Computed values

compound  symmetry  system  theory  remark  result  lab value
dipotassium monosulfide  Pnma  -  r²SCAN+rVV10  -  volume 30 Å3/atom  K2S (Fm-3m): volume 33.65 Å³/atom (diffraction)
elemental phosphorus  -  antimony on a lattice site in a sheet, in-plane strain εxx = εyy = +0.8%, 6.25% Sb  PBE+D3  doubtful  IP 4.8 eV  -
SrFe₂O₄  Ama2  transition: Néel  r²SCAN fit to orders  -  Weiss temperature θ from a fit to spin-configuration energies -1921 K; magnon bandwidth from energy mapping 187 meV; magnon velocity from energy mapping 54.5 km s⁻¹  -
copper(I) tetrathiophosphate  Pmn2₁  -  GGA-PBE  -  volume 18 Å3/atom  volume 17.52 Å³/atom (diffraction)
InGaAlP₃  P3m1  uniaxial strain ε = +0.8% along [0001]  DFT-LDA  -  calculated band-gap energy 1.1 eV  -
Sr2Fe3NiAs4  Ccce  -  r²SCAN  -  calculated density 5.99 g/cm³; decomposition energy (negative if stable) 5 meV per atom; cohesive energy Ec 4.03 eV per atom; DOS at the Fermi level 0.32 per eV per atom  -
Sr₂CoIrO₆  Fm3̄m  -  r²SCAN  -  volume 12 Å3/atom  -
TaSiC2  P3m1  -  r²SCAN  -  resistivity ρ at 300 K 76 micro-ohm cm  -